Calculated properties

[PBEsol with the coupling to phonons] tetragonal B2 C2 Y1 (P4/mbm): electronic heat capacity coefficient γ_el = 2.98 mJ/(mol K²); vs measured: Sommerfeld coefficient 3.15 mJ/(mol K²) (below 1.6 K, by heat capacity, on a textured polycrystal)
[r²SCAN, harmonic, at constant volume] monoclinic P1 Ru1 (P2_1/c): r²SCAN-calculated harmonic lattice heat capacity C_v at 298 K = 43.4 J/(mol K)
[r²SCAN+U] triclinic O2 V1 (P-1): C_v(50 K) = 5.1 J/(mol K), C_v(100 K) = 18.0 J/(mol K), C_v(200 K) = 41.1 J/(mol K), C_v(298 K) = 54.3 J/(mol K), C_v(600 K) = 68.4 J/(mol K), C_v(1000 K) = 72.3 J/(mol K); vs measured: O2 V1 (P21/c): heat capacity 14.2 cal/(mol K) (298 K)
[r2SCAN meta-GGA] cubic Al1 Cu1 Ni1 Zr1 (F-43m): lowest ω_opt(Γ) (< 0 if imaginary) = 120.3 cm⁻¹, orientation-averaged linear thermal expansion coefficient α_L(300 K) = 11.13 ppm/°C, Grüneisen γ(300 K) = 1.890, isobaric heat capacity C_p at room temperature = 95.92 J/(mol K), third-law entropy at 298.15 K = 130.40 J/(mol K)
[r²SCAN+rVV10, quasi-harmonic to first order, at constant pressure, with the electrons' part, if any] rhombohedral B6 C1 P6 Si1 (R3m): constant-pressure heat capacity C_p at room temperature computed with the r2SCAN functional = 203 J/(mol K)
[PBEsol+DMFT] Cr3Si-type Mo3Pt: Sommerfeld coefficient γ = 11.804 mJ/(mol K²)
[r2SCAN meta-GGA] Y2Ga3Al (Fmmm): formation energy relative to the convex hull = 14 meV atom⁻¹, cohesive energy = 4.10 eV atom⁻¹, DOS at E_F = 0.39 per eV per atom, bare linear specific-heat coefficient γ_b = 5.52 mJ/(mol K²), mass per unit volume = 5.42 g/cm3
[r2SCAN meta-GGA] rhombohedral Al9 Gd1 Ni3 (R32): formation energy relative to the convex hull = 0.0 meV atom⁻¹, cohesive energy = 4.41 eV atom⁻¹, DOS at E_F = 0.18 per eV per atom, bare linear specific-heat coefficient γ_b = 5.6 mJ/(mol K²), mass per unit volume = 4.61 g/cm3
[PBEsol+DMFT] tetragonal Au4 Ru1 Sc5 (P4/mmm): Sommerfeld coefficient γ = 15.62 mJ/(mol K²)
[r²SCAN, harmonic] Ti3W2Re3 (Immm): upper bound over lower bound of the lowest forbidden phonon frequency range (DFT-r2SCAN, 1 if there is none) = 1, vibrational zero-point energy at the r²SCAN level = 37.2 meV atom⁻¹, lattice vibrational entropy (r2SCAN, T = 298 K) = 229.6 J/(mol K)
[PBEsol+DMFT] tetragonal C1 N2 Ti4 (I4/mmm): Sommerfeld coefficient γ = 13.230 mJ/(mol K²)
[PBEsol+DMFT] hexagonal Ag2 S6 Te1 V3 (P-62m): Sommerfeld coefficient γ = 15.12 mJ/(mol K²)
[r2SCAN meta-GGA] Ti2V2Mo5 (P1): formation energy relative to the convex hull = 35 meV atom⁻¹, cohesive energy = 5.31 eV atom⁻¹, DOS at E_F = 0.89 per eV per atom, bare linear specific-heat coefficient γ_b = 18.81 mJ/(mol K²), mass per unit volume = 8.24 g/cm3
[r2SCAN meta-GGA] tetragonal Ca1 Pd2 Y1 (P4/mmm): formation energy relative to the convex hull = 0.0 meV atom⁻¹, cohesive energy = 4.41 eV atom⁻¹, DOS at E_F = 0.49 per eV per atom, bare linear specific-heat coefficient γ_b = 4.64 mJ/(mol K²), mass per unit volume = 6.55 g/cm3
[r2SCAN meta-GGA] orthorhombic Ca3 Mg8 Zn3 (Immm): formation energy relative to the convex hull = 103 meV atom⁻¹, cohesive energy = 1.79 eV atom⁻¹, DOS at E_F = 0.54 per eV per atom, bare linear specific-heat coefficient γ_b = 17.9 mJ/(mol K²), mass per unit volume = 2.50 g/cm3
[r2SCAN meta-GGA] hexagonal Al1 Ni1 Th1 (P-62m): formation energy relative to the convex hull = 0.0 meV atom⁻¹, cohesive energy = 5.33 eV atom⁻¹, DOS at E_F = 0.37 per eV per atom, bare linear specific-heat coefficient γ_b = 2.58 mJ/(mol K²), mass per unit volume = 9.10 g/cm3, formation energy per atom including spin-orbit coupling = -0.617 eV atom⁻¹